Calculated properties

Q: What does MACE-MPA-0 (machine-learned potential) give for Ag2InO4 in I4_1/a, No. 88?
A: The heat of formation is -0.70 eV/atom.

Q: What does r²SCAN give for Y2Ag3BiS6 in C2/m, No. 12?
A: The shear modulus G is 15.6 GPa, the tensile modulus is 43.6 GPa, the Poisson's ratio σ is 0.39, the theoretical density is 5.75 g/cc, the K is 66.1 GPa and the universal anisotropy factor A_U is 4.4.

Task: estimate the r2SCAN + SOC result for Rb3CuF5 in P4/mbm, No. 127.
Answer: Cu orbital moment for magnetization along the c axis 0.025 μB and orbital moment per Cu atom (M ∥ a) 0.053 μB

Task: estimate the an estimate of the branch point (r2SCAN+rVV10) result for Cd2AsBr in I-42d, No. 122.
Answer: charge neutrality level above the VBM 0.94 eV

Q: What does PET-OMat (a learned potential that was trained on PBE), at its own relaxed structure and not DFT's give for CsCl-type TiCo?
A: The heat of formation is -0.40 eV/atom.
In the lab, TiCo (Pm-3m) shows a formation enthalpy of -82.6 kJ/mol, or -0.428 eV/atom (298 K, direct synthesis calorimetry).

Task: estimate the r2SCAN+rVV10 result for Na2AuSb in Cmcm, No. 63.
Answer: average Bader charge of Na 0.82 e, average Bader charge of Au -0.71 e and average Bader charge of Sb -0.92 e

Task: estimate the r2SCAN + SOC result for Ti2VZn in P4/mmm, No. 123.
Answer: V orbital moment for magnetization along the c axis -0.022 μB and orbital moment per V atom (M ∥ a) -0.021 μB

Q: What does r2SCAN+rVV10 give for Y6Rh2Te3S in C2/m, No. 12?
A: The shear modulus G is 36.0 GPa, the tensile modulus is 92.6 GPa, the Poisson's ratio σ is 0.29, the theoretical density is 6.14 g/cc, the K is 71.8 GPa and the universal anisotropy factor A_U is 0.44.